Simulation summary

HSE06 run on B20 RuGe, +2% uniaxial strain along [111], other dimensions held (remark: doubtful) finished: theoretical band gap = 0.55 eV [experiment: unstrained RuGe (B20 cubic, P213): band gap 0.15 eV (ceramic, electrical resistivity)]
AM05 run on VMoO2 (space group R-3m) finished: theoretical band gap = 0.00 eV
r2SCAN run on HfZrS (space group C2/m) finished: theoretical band gap = 0.00 eV
HSE06 run on 2H delafossite AgAlO2 finished: theoretical band gap = 2.91 eV [experiment: AgAlO2 (β, cristobalite type): band gap 2.95 eV]